Computed values

compound & space group & case & method & remark & result & experimental value \\
\hline
ZrTaCSn & P-3m1 & (11-20) surface, 8.2 Å film & HSE12s & - & work function φ 3.75 eV & - \\
PtRhS4 & C2/m & - & r2SCAN+rVV10 & - & interband imaginary permittivity ε″ at 3 eV 17; interband imaginary permittivity ε″ at 5 eV 4.8 & - \\
Bi$_{2}$SbTe$_{3}$ & No. 164 & - & r2SCAN+D4 & - & four-phonon scattering fraction for heat-carrying modes at 300 K from the Boltzmann transport equation with r2SCAN 12.9 %; phonon mean free path at 50% cumulative lattice thermal conductivity at 300 K (BTE, r2SCAN) 15.0 nm & - \\
NaCoMnCl6 & C2/c & - & r2SCAN+U shifted to the HSE06 gap & - & calculated E$_{onset}$ − E$_{g}$ 0.06 eV; direct absorption coefficient at 589 nm 0.53 per μm; ideal solar cell efficiency for a 0.5 μm thick absorber with direct absorption only 23.2 % & - \\
LuMoO4 & P2/c & - & HSE06 & - & magnetic moment per atom 0.00 μB/atom & - \\
szomolnokite (FeSO$_{4}$·H$_{2}$O) & No. 15 & - & r2SCAN+U & - & minimum H–O interatomic distance 0.98 Å; minimum S–O interatomic distance 1.47 Å; minimum Fe–O interatomic distance 2.06 Å & - \\
Ga$_{5}$ZnSc & No. 123 & - & r2SCAN & - & electrical resistivity at 300 K 22.6 micro-ohm cm & - \\
Pd$_{3}$P$_{2}$Se$_{6}$S$_{2}$ & No. 164 & n-type carriers & HSE06 with spin–orbit coupling & - & peak τ-scaled power factor σS²/τ at 300 K under the constraint abs(S) ≥ 100 μV K⁻¹ 6.1 ×10¹⁰ W/(m K² s); peak τ-scaled power factor σS²/τ at 600 K under the constraint abs(S) ≥ 100 μV K⁻¹ 18 ×10¹⁰ W/(m K² s) & - \\
Zn$_{5}$HgS$_{6}$ & No. 156 & - & r2SCAN & - & lowest Γ-point phonon frequency excluding acoustic modes (imaginary reported as negative) 24.08 cm^-1; lattice thermal conductivity at 300 K, averaged over x, y and z 3.261 W/(m K); basal-plane (⊥ c) lattice thermal conductivity at T = 300 K 4.533 W/(m K); isotopically pure lattice thermal conductivity κ$_{pure}$ at 300 K, averaged over x, y and z 3.407 W/(m K) & - \\
SrCaSn & F-43m & - & r2SCAN & - & energy spacing of the two uppermost valence bands 0.00 eV & - \\
CaCu2Sb2 & P4/nmm & - & r2SCAN & - & Ca-3d N(E$_{F}$) per eV per Ca atom 0.14; Cu-3d N(E$_{F}$) per eV per Cu atom 0.11; Sb-5s N(E$_{F}$) per eV per Sb atom 0.034; Sb-5p N(E$_{F}$) per eV per Sb atom 0.37 & - \\
cubic ZnO$_{2}$ & - & - & PBEsol & - & median of the energy distribution of optical transitions 9.180 eV & - \\
β-Y$_{2}$NCl$_{3}$ & - & - & r2SCAN & - & volume per atom 23.0 Å^3/atom & volume 21.86 Å³/atom (diffraction) \\
Ca3Ni8Pt & R-3m & - & r2SCAN & - & minimum Ni–Ni interatomic distance 2.38 Å; minimum Ni–Pt interatomic distance 2.62 Å; minimum Ca–Ni interatomic distance 2.87 Å & - \\
Au$_{4}$CeSi$_{2}$ & No. 65 & - & r2SCAN & - & magnitude of the Ce spin magnetic moment with spin-orbit coupling 0.96 Bohr magnetons; net μ$_{spin}$ (SOC) 1.01 μB per formula unit & - \\
pyrite-type NiAs$_{2}$ & No. 205 & - & r2SCAN & - & ρ 7.29 g/cm³; energy above the lowest-energy combination of other phases 18 meV atom⁻¹; cohesive energy 3.73 eV/atom; electronic density of states at the Fermi level N(E$_{F}$) 0.22 per eV per atom & density 7.24 g/cm³ (pyrite, 298 K) \\
ZrHf$_{12}$N$_{7}$ & No. 148 & - & r2SCAN & - & worst-axis resistivity scaling figure of merit ρ$_{0}$ × λ 28.1 ×10⁻¹⁶ Ω m² & - \\
Fe$_{2}$Ta & No. 194 & - & r2SCAN & - & E$_{form}$ -0.09 eV/atom & formation enthalpy -57.8 kJ/mol \\
Ag$_{4}$SbTe$_{2}$ & No. 5 & - & r2SCAN+rVV10 & - & Te 5s orbital occupancy per atom 1.9; occupied Te 5s band center relative to the Fermi level -11.50 eV; Te 5p orbital occupancy per atom 4.6; occupied Te 5p band center relative to the Fermi level -3.01 eV & - \\
C$_{14}$H$_{12}$BBrF$_{4}$O$_{2}$ & No. 2 & - & r2SCAN+rVV10 shifted to the HSE06 gap & - & long-wavelength index of refraction 1.73; ε$_{∞}$ 2.99; real part of the complex refractive index at 589 nm 1.77; long-wavelength birefringence 0.268; birefringence Δn at 589 nm 0.298; Abbe coefficient 25 & - \\
HfGeO$_{4}$(001) with a Nb(100) overlayer & - & - & r2SCAN+rVV10 with HSE06 band edges & this method failed a lab check: a barrier's change between two metals on one substrate & electron barrier height 1.31 eV; hole barrier height 4.93 eV & - \\
ZnCdMg$_{2}$Se$_{4}$ & No. 121 & Li$_{\mathrm{Cd}}$ defect & r2SCAN+rVV10 with HSE06 band edges & further charges may be stable & acceptor ionization energy (0/-) 0.62 eV; (0/-) acceptor level below the conduction band 2.10 eV & - \\
ZnCo$_{2}$Ta & No. 225 & elements: metals & r2SCAN & - & minimum site-exchange energy of two unlike atoms 1.66 eV & - \\
AuBa$_{2}$TeSe$_{5}$ & No. 36 & - & HSE06 & - & calculated E$_{g}$ 0.00 eV & - \\
CuAuZn2 & I-4m2 & - & r2SCAN & - & V$_{zz}$(Cu) -2.09 ×10²¹ V/m²; copper electric field gradient (EFG) asymmetry parameter 0.00; absolute value of eQV_zz/h at the copper nucleus 11.1 MHz; highest NQR transition frequency for Cu 5.57 MHz & - \\
C$_{2}$H$_{8}$N$_{6}$O$_{2}$ & No. 33 & - & r2SCAN+rVV10 & - & electron effective mass along the b axis 1.4 m_0; electron effective mass along c 3.9 m_0; electron m* (∥ a) 5.4 m_0 & - \\
Co$_{2}$Y$_{3}$Si$_{3}$ & No. 63 & - & r2SCAN & - & Y-4d N(E$_{F}$) per eV per Y atom 0.31; Co-3d N(E$_{F}$) per eV per Co atom 0.50; Si-3p N(E$_{F}$) per eV per Si atom 0.15 & - \\
TaNbS8 & P422 & - & AM05 & - & volume per atom 18.3 Å^3/atom & - \\
Mg2IrCuO6 & R3 & neutral Cu vacancy, 40-atom cell & PBEsol & - & N(E) within ~0.4 eV of E$_{F}$ 0.604 states/eV per atom & - \\
Ba$_{3}$TeS$_{2}$ & No. 164 & (10-12) slab, top layer Ba$_{3}$TeS$_{2}$, then Ba$_{3}$TeS$_{2}$ & r2SCAN+rVV10 & - & offset of occupied surface levels above the VB edge 0.10 eV; mean in-plane tensile surface stress 0.6 N/m & - \\
C$_{5}$H$_{3}$ClN$_{2}$O$_{2}$ & No. 14 & - & r2SCAN+rVV10 & - & volume per atom 11.2 Å^3/atom & volume 12.15 Å³/atom (293 K, diffraction) \\
Ga$_{7}$Se$_{10}$ & No. 155 & F$_{\mathrm{Se}}$ defect, 9d site (0.59, 0, 0) & r2SCAN+rVV10 with HSE06 band edges & further charges may be stable & FWHM at 300 K of the luminescence from hole capture by a centre of charge -1 0.44 eV & - \\